crystal	space group	system	functional	computed electronic band gap [eV]	expt.
Ge4S3SnTe2	R3m, no. 160	constrained to the Cd4SnS3Te2 lattice	r2SCAN+rVV10	0.43	-
Ba2HfTiS6	Fm-3m	-	HSE06	0.80	-
GaNb6Pt	Pm-3, no. 200	-	HISS+SOC	0.00	-
Mg4Mn5Ni3O16	P2/m, no. 10	-	r2SCAN+U	1.00	-
MoO33Ta12	C2, no. 5	-	HSE06	3.73	-
S3Sc2	Fddd, no. 70	-0.8% [001] uniaxial strain	LC-ωPBE	6.63	unstrained S3Sc2 (Fddd): band gap = 2.8 eV
CuNiO12V4	C2, no. 5	-	HSE06	3.37	-
CuC4NH3I	P-1, no. 2	free-standing 2D crystal, 1 monolayer	HSE06+D3	1.78	bulk CuC4NH3I (P-1): optical gap = 2.28 eV (powder, diffuse reflectance)
Al4GeSb2Te	I-42m, no. 121	-	PBEsol	0.93	-
BaMo0.1W0.9O4	I41/a	random alloy	HSE06	5.82	-
NbSeTa	P4mm, no. 99	constrained to the TaNbS lattice	HSE06+D3(BJ)	0.00	-
CuGeNb	I4/mmm, no. 139	-	r2SCAN+SOC	0.00	-
Al2InN3	P3m1, no. 156	under biaxial strain of +0.75% in the (10-10) plane	PBEsol	0.90	-
Zn2Sn2SbAs3	C2	-	HSE06	0.53	-
Ra2Sb	I4/mmm, no. 139	-	r2SCAN+rVV10	0.00	-
HfO8Sn3	P-4m2, no. 115	under 2.5 GPa pressure	HSE12s	4.72	-